First-principles data

α-quartz SiO<sub>2</sub> (space group P3<sub>2</sub>21), C<sub>O</sub>-Na<sub>i</sub>
functional: HSE
remark: the host may rearrange around Na_i(-1)
complex binding energy (isolated defects minus complex) for Fermi level at the conduction band minimum: 0.87 eV

MoMn<sub>2</sub>B<sub>4</sub> (space group Immm)
functional: revTPSS
V/N: 8.3 Å^3/atom

Ni<sub>2</sub>MnSe<sub>6</sub> (space group C2/m)
functional: r²SCAN+SOC
Ni orbital magnetic moment (spin quantization axis along b): 0.002 Bohr magnetons

cubic inverse perovskite Ca<sub>3</sub>GeO, at a pressure of 1 GPa
functional: HSE
V/N: 20.7 Å^3/atom
experiment: Ca3GeO (Pm-3m) at ambient pressure: volume = 21.14 Å³/atom (diffraction)

BaZnOS (space group Cmcm), electrons
functional: HSE06+SOC
maximum power factor per unit relaxation time (PF/τ) at room temperature: 3.4 ×10¹⁰ W/(m K² s)
maximum power factor per unit relaxation time (PF/τ) at 600 K: 12 ×10¹⁰ W/(m K² s)
maximum power factor per unit relaxation time (PF/τ) at 900 K: 23 ×10¹⁰ W/(m K² s)

Cs<sub>2</sub>Te<sub>2</sub> (space group Pbam), point defect Br<sub>Te</sub>, growth conditions giving the lowest defect formation energy
functional: r²SCAN+rVV10 with HSE06 band edges
formation energy ΔE<sub>f</sub> with the Fermi level at the center of the bandgap: 0.85 eV

TlTaI6 (space group C2/c)
functional: r²SCAN+rVV10
theoretical minimum direct band gap: 1.10 eV
theoretical band gap with SOC: 0.84 eV

Ca2SnPbAsP (space group P4mm), +3% biaxial strain in the (001) plane
functional: r²SCAN
DOS near E<sub>F</sub> (about ±0.2 eV): 0.247 states/eV per atom
ΔE vs. the undeformed cell: 16.69 meV per atom
mean in-plane stress (negative in compression): 3.045 GPa

NiGa<sub>2</sub> (space group I4/mmm)
functional: r²SCAN
L*: 77
CIELAB a*: 2
CIE b*: 3
C*: 3

FrGa<sub>3</sub>Cl<sub>8</sub> (space group C2/m)
functional: r²SCAN+rVV10
mean Bader effective charge Q<sub>B</sub> of Fr: 0.91 e
mean Bader effective charge Q<sub>B</sub> of Ga: 1.37 e
mean Bader effective charge Q<sub>B</sub> of Cl: -0.63 e

Re(0001)–Ni<sub>2</sub>Si(101) interface
functional: r²SCAN+rVV10
work of separation (WoS): 4.57 J/m^2
adhesion work (no more than twice the surface energy of the metal): 4.57 J/m^2
angle of contact: 65 degrees
separation between the metal and substrate slabs: 1.85 angstrom

Mg<sub>3</sub>CdS<sub>4</sub> (space group P-4m2)
functional: GGA-PBEsol
lowest optical phonon frequency at Γ (imaginary shown as negative): 59.75 1/cm